First-principles data

1. zinc blende AsGa, +1.5% (001) biaxial strain: CHGNet 0.3.0+D3(BJ) (machine-learned potential) volume per atom 22.5 A^3/atom [experiment: unstrained AsGa (F-43m): volume = 22.59 Å³/atom (diffraction)]
2. CaC2 (I4/mmm), at 15 GPa: PET-MAD-S 1.6 (machine-learned potential) volume per atom 13.3 A^3/atom [experiment: CaC2 (P-1) at ambient pressure: volume = 16.32 Å³/atom (diffraction)]